DFT results

Calculations on InScN2 (#160) with PBEsol yield a softest optical mode frequency at q = 0 (negative if unstable) of 106.3 cm⁻¹, a mean clamped-ion dielectric constant of 7.104, a direction-averaged lattice contribution to the thermal conductivity at 300 K of 62.56 W m-1 K-1, a phonon thermal conductivity κph in the plane normal to c at 300 K of 74.42 W m-1 K-1, a κL,c(300 K) of 38.82 W m-1 K-1 and a mean κ_lat of the monoisotopic crystal at T = 300 K of 62.86 W m-1 K-1. With r2SCAN, we obtain for NiCoLa2I (#187) a cell volume per atom of 26.0 Å3/atom. Calculations on SnCa9Ge2O3 (#164) with SevenNet-l3i5 (machine-learned potential) yield a K0 of 61 GPa. Calculations on Pt3Si (#140) with r2SCAN yield a planar-surface αs of 43 %, a −Re(ε)/Im(ε) at a wavelength of 633 nm of 0.00, a reflectivity R(λ = 633 nm) of 56 %, a luminous transmittance in daylight (10 nm film) of 18 %, a polarised reflectance contrast ΔR at 633 nm of 7 points and a mean imaginary relative permittivity ε″ due to interband transitions in the 800–2500 nm range of 37.6. Calculations on AlNi2Hf2Sb (#160) with r2SCAN yield a cell volume per atom of 17.9 Å3/atom. Calculations on ZnKSb (#187) with r2SCAN yield a mass per unit volume of 3.97 g/cm^3, an energy relative to competing phases of 12 meV atom⁻¹ and a cohesive energy of 2.13 eV per atom. Calculations on vacancy-ordered double perovskite cesium hexachlorostannate ((001) biaxial strain, ε = -0.5%) with AM05 yield a calculated band gap of 2.46 eV. Experimentally, unstrained Cs2SnCl6 (cubic vacancy-ordered double perovskite, Fm-3m) has an optical gap of 3.97 eV (powder, UV-visible reflectance/absorption). With r2SCAN, we obtain for ilmenite-type magnesium metagermanate a cell volume per atom of 9.7 Å3/atom. Experiment gives it a volume of 9.67 Å³/atom (diffraction).